First-principles data

## Ag3Cu5 in Cmmm
EAM (force field) results
atomic volume: 14.3 Å³ per atom

## alpha-Sn in Fd-3m
GFN1-xTB (tight binding) results
atomic volume: 34.4 Å³ per atom
lab value: volume 34.19 Å³/atom (diffraction)

## ordered Sr0.5Ca0.5ScPO in Pm
DFT-HSE06 results
atomic volume: 22.7 Å³ per atom

## Sc4MgCu2Au in R-3m
DFT-r2SCAN results
atomic volume: 19.0 Å³ per atom

## ordered In0.5Al0.5S in C2/m
PET-OMAD-S (machine-learned potential) results
atomic volume: 24.7 Å³ per atom

## BaPdS2 in Cmcm
DFT-HSE06 results
atomic volume: 25.9 Å³ per atom

## Ni1.167Zn1.833V2O8 in Cmce, randomly substituted solid solution
r2SCAN+U results
atomic volume: 10.9 Å³ per atom

## La4Al3Si in Pmm2
DFT-r2SCAN results
atomic volume: 28.8 Å³ per atom

## Ge(SeO4)2 in P-3
r2SCAN+D4 results
atomic volume: 12.6 Å³ per atom

## PdNiSi in P4/nmm
DFT-r2SCAN results
atomic volume: 12.6 Å³ per atom

## La6AsP3Se2 in C2, +2.4% biaxial strain in the (100) plane
HISS+SOC results
atomic volume: 28.8 Å³ per atom

## V4Fe3Si in Fmm2
DFT-r2SCAN results
atomic volume: 12.4 Å³ per atom